First-principles data

## IrO(OH) (space group Pmn21, no. 31)
r²SCAN+rVV10 results
theoretical density: 11.18 g/cm^3
signed distance to the hull of all other phases (positive above): 106 meV per atom
cohesion energy: 4.76 eV atom⁻¹

## GaSe doped to 10^18.25 cm⁻³ with cadmium and grown at 650 °C with the anion chemical potential a fraction 1 of the way from the anion-poor to the anion-rich limit
VASP (PBEsol) results
log10 of the hole concentration in cm⁻³: 18.05
log10 of the number of compensating elementary charges per cm³: 15.44
supersaturation expressed as a chemical potential difference: 0.161 eV

## Pb2(BO3)F (space group P321, no. 150)
r²SCAN+rVV10 results
theoretical density: 7.74 g/cm^3
signed distance to the hull of all other phases (positive above): 48 meV per atom
cohesion energy: 5.17 eV atom⁻¹

## L12 ScAl3 (space group Pm-3m, no. 221)
r2SCAN meta-GGA results
formation energy: -0.48 eV atom⁻¹
observed: formation enthalpy = -174 kJ/mol (L12 ordered cubic, 300 K)

## BP doped to 10^18.5 cm⁻³ with beryllium and grown at 1100 °C with the anion chemical potential a fraction 1 of the way from the anion-poor to the anion-rich limit
Our DFT code (r²SCAN) results
log10 of the hole concentration in cm⁻³: 18.27
log10 of the number of compensating elementary charges per cm³: 14.18
supersaturation expressed as a chemical potential difference: 0.0939 eV

## AsI3 (space group R-3, no. 148), +0.8% uniaxial strain along [1-100]
PBEsol+D3(BJ) results
remark: doubtful
mh* (harmonic average over directions): 1.230 mₑ

## LiOCN (space group R3m, no. 160)
r²SCAN, of the electrons alone, at long wavelengths results
refr. index: 1.564
birefringence: 0.303

## Hf2Rh3Zn3 (space group P4mm, no. 99)
PET-OMAD-S (machine-learned potential) results
lowest zone-center optical phonon frequency (negative if imaginary): 89.97 cm⁻¹

## NaCl-type ZrB
r²SCAN+rVV10 results
net spin moment: 0.00 Bohr magnetons per atom

## ordered Sn0.2Si0.8C (space group I-4m2, no. 119), +1.5% biaxial strain in the (001) plane, other dimensions held
DFT (PBE) results
remark: doubtful
low-frequency dielectric constant: 11.5

## bixbyite Sc2O3
r2SCAN meta-GGA results
electronic contribution to the dielectric constant: 4.26
lowest optical phonon frequency: 165 cm⁻¹
highest zone-centre vibrational frequency including the LO shift: 719 cm⁻¹
maximum principal refractive index n_max: 2.06
largest principal value of Z*(Sc): 4.33 e
observed: electronic permittivity = 4 (from n squared)

## NaNCO (space group R3m, no. 160)
DFT (PBEsol) results
mh* (harmonic average over directions): 2.445 mₑ
polycrystalline shear modulus in the Voigt-Reuss-Hill approximation: 5.44 GPa
VRH Young's modulus: 15.31 GPa
elastic tensor component C11: 35.42 GPa
elastic tensor component C12: 12.52 GPa